## MnP-structured NiSi (011) with a Pt (001) overlayer
r2SCAN+rVV10 results
spacing: 1.06 Å

## TiCrSe₄ (space group P2/m, No. 10)
r2SCAN+rVV10 results
elastic constant (C44): 13.9 GPa
elastic constant (C55): 14.6 GPa
elastic constant (C66): 35.5 GPa
elastic constant (C15): -6.6 GPa
elastic constant (C25): 5.7 GPa
elastic constant (C35): 0.7 GPa

## CsK2Mn3(P2O7)2Cl (space group P2/c)
DFT-HSE06 results
sizes of the largest moments within atomic spheres (Mn): 4.27 μB

## CuTb₂Ge₄O₁₂ (space group P1̄, No. 2)
DFT-r2SCAN results
volume: 13.3 Å³/atom
experiment: volume 13.33 Å³/atom (diffraction)

## PrBO3 (space group Pnma)
r2SCAN+rVV10 results
energy of formation: -3.34 eV/atom

## Mg₂YSr (space group P4/mmm, No. 123)
DFT-r2SCAN results
volume: 31.9 Å³/atom

## MgGeB₂O₆ (space group C2/c, No. 15)
DFT-r2SCAN results
rms displacement at 298 K (Mg, a): 0.069 Å
rms displacement at 298 K (Mg, b): 0.062 Å
rms displacement at 298 K (Mg, c): 0.058 Å
rms displacement at 298 K (Ge, a): 0.062 Å
rms displacement at 298 K (Ge, b): 0.057 Å
rms displacement at 298 K (Ge, c): 0.054 Å

## La₅Si₂Te₂ (space group Cmce, No. 64)
r2SCAN+rVV10 results
energy of formation: -1.23 eV/atom

## InBiK₂Br₆ (space group R3, No. 146)
r2SCAN+rVV10 shifted to the HSE06 gap results
refractive index at 589 nm (across c): 2.43
refractive index at 589 nm (along c): 2.37

## Na2LiTaSSe3 (space group Cm)
DFT-r2SCAN results
static permittivity: 3.5

## Al₅WTi₂ (space group Pmmm, No. 47)
DFT-r2SCAN results
energy of formation: -0.34 eV/atom

## AgPd₅La₂ (space group I4/mmm, No. 139)
DFT-r2SCAN results
mean Bader charge (La): 1.47 e
mean Bader charge (Pd): -0.54 e
mean Bader charge (Ag): -0.25 e

## V₂O₁₁Se₂ (space group C2/c, No. 15), Nb-on-vanadium substitution (Nb(V))
r2SCAN with HSE06 band edges results
remark: further charges may be stable
transition level above valence band (+3/0): 1.11 eV
transition level below conduction band (+3/0): 2.62 eV

## SrZnSb (space group C2/m), at 300 K
r2SCAN+rVV10 results
cubic forces at classical thermal displacements percent of harmonic: 19
four phonon percent of heat carrying phonons scattering: 7
tunnelling percent of conductivity: 4

## Zr3AgO (space group Pm-3m)
DFT-r2SCAN results
interband ε2 (3 eV): 11
interband ε2 (5 eV): 7.6

## film of fcc Ni (100) on β-W (100)
r2SCAN+rVV10 results
work of separation: 6.09 J/m²
shortest distance across: 2.38 Å
contact potential: -0.142 eV

## Sn₃Sr (space group R3̄m, No. 166)
DFT-r2SCAN results
mean Bader basin volume (Sr): 20.2 Å³
mean Bader basin volume (Sn): 32.8 Å³

## Gd₂LiCsO₄ (space group Cmcm, No. 63)
DFT-r2SCAN results
energy of formation: -2.96 eV/atom

## Ga₆Ca₅O₁₄ (space group Cmc2₁, No. 36), T/K = 600
DFT-r2SCAN results
frequency below which heat is carried (50%): 48 cm-1
frequency below which heat is carried (90%): 222 cm-1

## KP2TeO8 (space group P-3)
DFT-r2SCAN results
volume: 14.5 Å³/atom

## Ga₂CaSe₄ (space group Fddd, No. 70), Se self-interstitial (Seᵢ)
r2SCAN with HSE06 band edges results
transition level above valence band (+2/0): 0.82 eV
transition level below conduction band (+2/0): 2.21 eV
transition level above valence band (0/-2): 1.84 eV
transition level below conduction band (0/-2): 1.19 eV

## V5Mo7 (space group C2/m)
DFT-r2SCAN results
mean Bader basin volume (V): 11.4 Å³
mean Bader basin volume (Mo): 16.8 Å³

## GaSrPO (space group P6₃mc, No. 186), holes
r2SCAN + SOC results
Seebeck coefficient at 300 K (doping 1e+18 per cm³): 493 μV/K
Seebeck coefficient at 300 K (doping 1e+19 per cm³): 304 μV/K
Seebeck coefficient at 300 K (doping 1e+20 per cm³): 153 μV/K
Seebeck coefficient at 300 K (doping 1e+21 per cm³): 42 μV/K

## HfS (space group I41md)
r2SCAN shifted to the HSE06 gap results
computed onset above band gap: 0.12 eV
onset of direct absorption at 10 per μm: 1.11 eV
direct absorption at 589 nm: 66 per μm
efficiency of an ideal solar cell 0.5 μm thick by direct absorption: 5.8 %

## AgPt₆Ir (space group P4/mmm, No. 123)
HSE03 results
density of states within about 0.4 eV of the Fermi level: 0.960 states/eV per atom

## Mg₆La₂Ge₃ (space group P6̄2m, No. 189)
DFT-r2SCAN results
plasma frequency: 1.44 eV
rms Fermi velocity: 3.58 ×10⁵ m/s
resistivity times mean free path: 91.3 ×10⁻¹⁶ Ω m²
lowest plasma frequency: 1.34 eV
highest plasma frequency: 1.62 eV
resistivity times mean free path along best axis: 75.0 ×10⁻¹⁶ Ω m²

## BiLi₄K₂Sb (space group Pmm2, No. 25)
HISS results
lowest optical phonon at the zone centre (negative if imaginary): 65.90 cm⁻¹

## InPd₇ (space group Fm3̄m, No. 225)
DFT-r2SCAN results
density: 11.58 g/cm³
mean distance to the nearest neighbour: 2.793 Å
lattice constant a: 7.901 Å
mean distance from the Pd site to its 12 nearest neighbours: 2.793 Å

## ScPd (space group Pm-3m)
r2SCAN+rVV10 results
computed band gap: 0.00 eV
experiment: band gap 0 eV (CsCl type, a metal, no gap)

## In₂C₃N₆ (space group R3̄c, No. 167), In-on-N antisite defect (In(N)), in equilibrium with the host's decomposition products
r2SCAN with HSE06 band edges results
formation energy with Fermi level at valence band top (charge +4): -3.65 eV
formation energy with Fermi level at valence band top (charge +3): -2.22 eV
formation energy with Fermi level at valence band top (charge +2): -1.23 eV
formation energy with Fermi level at valence band top (charge 0): 3.76 eV
formation energy with Fermi level at valence band top (charge -2): 10.57 eV

## La2CoAg (space group P4/mmm)
MVS results
computed band gap: 0.00 eV

## Zn₂Mg₂SrSi₂ (space group R3̄m, No. 166)
DFT-r2SCAN results
mean Bader basin volume (Sr): 20.3 Å³
mean Bader basin volume (Mg): 6.5 Å³
mean Bader basin volume (Zn): 21.4 Å³
mean Bader basin volume (Si): 31.8 Å³